First-principles data

Crystal; Symmetry; Case; Method; Remark; Result; measured
Si6C; R3m; -2.25% uniaxial strain along [11-20]; DFT-PBE; -; mean density of states in a window of roughly ±0.4 eV centred on EF 0.104 states/eV per atom; -
Cs2LuInBr6; P2_1/c; -; r2SCAN+rVV10; -; "mass per unit volume 4.50 g/cc; energy relative to the most stable decomposition products 26 meV atom⁻¹; energy of cohesion 3.60 eV/atom"; -
gray tin (elemental tin); -; (001) biaxial strain, ε∥ = +3%, ε⊥ = 0; DFT-PBEsol; without LO-TO splitting; highest phonon wavenumber at q = 0 (without LO–TO splitting) 169 cm^-1; Sn (alpha-Sn, diamond structure, Fd-3m): highest zone-centre phonon 197 cm⁻¹ (film, Raman spectroscopy)
Sr2Ni3Te2O12; C2; -; DFT-r2SCAN; -; mean atomic volume 13.4 Å³/atom; -
KVWCl6; P3; -; r2SCAN+U; -; ΔEf -1.50 eV/atom; -
GaMoO3; R-3; -; DFT-r2SCAN; -; ΔEf -1.91 eV/atom; -
InGaS2; R3m; start: r²SCAN; derived from G0W0@r2SCAN; -; calculated absolute difference between the G0W0 band gap and 2.3 eV 0.02 eV; -
InS (indium(II) sulfide); R3m; two-dimensional (2D) nanosheet, 1-layer; PBE+D3(BJ); -; cleaving energy 0.30 J m-2; -
Ca2ScVO6; R3; -; DFT-r2SCAN; -; total magnetic moment per atom 0.00 μB per atom; -
RbNbF6 (rubidium hexafluoroniobate(V)); Fm-3m; -; DFT-HSE06; -; calculated bandgap energy 7.77 eV; -
UO2Cl2; I4122; -; r2SCAN+U; -; total magnetic moment per atom 0.00 μB per atom; -
CaAl2O4 (calcium monoaluminate); P6_3; -; r2SCAN with independent particles and G0W0's gap; -; "independent-particle electronic dielectric constant 2.51; Abbe coefficient 78.4; variation of the optical absorption onset with polarisation 0.13 eV; α at λ = 230 nm 0.00 per μm"; -
Sc2CdC; P63/mmc; -; DFT-r2SCAN; -; C p-projected N(EF) 0.019 per eV per atom of any kind; -
Cs2MnF6 (caesium hexafluoromanganate(IV)); Fm-3m; -; DFT-PBE; -; "highest magnetic moment on any atom 2.39 μ_B; magnetisation μ0M 0.18 T; E(lowest non-FM order) − E(FM) 0.0 meV per magnetic atom"; -
KIn(OH)4; C2; -; DFT-r2SCAN; -; "mass per unit volume 3.62 g/cc; energy of cohesion 3.78 eV/atom"; -
BiSI (bismuth sulfide iodide); P3m1; -; rev-vdW-DF2; -; mass per unit volume 6.23 g/cc; BiSI (paraelectric phase I, Pnma): density 6.75 g/cm³ (X-ray density)
K4SiSe4; P-42_1c; -; DFT-r2SCAN; -; calculated bandgap energy 2.73 eV; -
NaCaSbO3; P6_3; -; DFT-PBE; -; "mass per unit volume 3.98 g/cc; energy of cohesion 4.39 eV/atom"; -
Ag3Pd; Pm-3m; -; PET-OMAD-S (machine-learned potential); -; "VRH shear modulus G 41.17 GPa; Young's modulus (Voigt–Reuss–Hill average) 111.7 GPa; maximum phonon frequency at Γ (simulation cell) 190.2 cm^-1; enthalpy of mixing ΔH_mix with respect to pure Fm-3m silver and Fm-3m palladium -41.01 meV atom⁻¹; νH 0.357; polycrystalline longitudinal sound velocity 4.076 km/s"; -
Ga2AlAs3; I-4m2; -; DFT-r2SCAN; -; average electron effective mass 0.08 m0; -
Al3In9S14; Pm; -; DFT-r2SCAN; doubtful: it includes the strain energy of another functional's geometry; ΔEf -0.76 eV/atom; -
chalcopyrite ZGP; -; V_Ge⁰ defect, 32-atom supercell, referenced to the pure elements; DFT-PBEsol; -; formation energy E_f 4.11 eV; -
BN (boron nitride); Fmm2; two-dimensional (2D) nanosheet, 5 monolayers; DFT (LDA); -; cleaving energy 0.12 J m-2; -
Mg2ZnGa; Fm-3m; -; DFT-r2SCAN; -; "mass per unit volume 4.25 g/cc; energy relative to the most stable decomposition products 65 meV atom⁻¹; energy of cohesion 2.03 eV/atom; density of states at the Fermi energy 0.27 per eV per atom"; -
Sb2SeTe2; R3m; two-dimensional (2D) nanosheet, 2 monolayers; r2SCAN+D4; -; cleaving energy 0.30 J m-2; -
ArCsZnCl3; P-1; -; DFT-r2SCAN; -; ΔEf -1.48 eV/atom; -
2H-SiC; P63mc; -1% biaxial strain in the (10-10) plane; GW (G0W0@PBE); -; calculated direct gap Eg,dir 4.954 eV; unstrained SiC (3C, F-43m): smallest direct gap 6.0 eV (298 K)
Li2Mn5As4; I-42m; -; r2SCAN+rVV10; -; "highest magnetic moment on any atom 4.11 μ_B; magnetisation μ0M 0.28 T; E(lowest non-FM order) − E(FM) -432 meV per magnetic atom"; -
Li2TaNbO6; R3; -; DFT-PBEsol; -; static dielectric constant κ 40.9; -
Mn5Si3-type Y5Si3; -; wavelength: 633, thickness: 10; DFT-r2SCAN; -; "lowest plasma energy ħω_p over all polarisations 1.73 eV; spectral reflectance at 633 nm 47 %; −ε′/ε″ (633 nm) 0.00; perceptual lightness L* 73; CIELAB red–green component 2; colour coordinate b* -2"; -
Ta3Os2Si3; Cmcm; -; DFT-r2SCAN; -; mean atomic volume 15.1 Å³/atom; -
cotunnite strontium difluoride; -; -; DFT-HSE06; -; calculated minimum direct energy gap 9.42 eV; -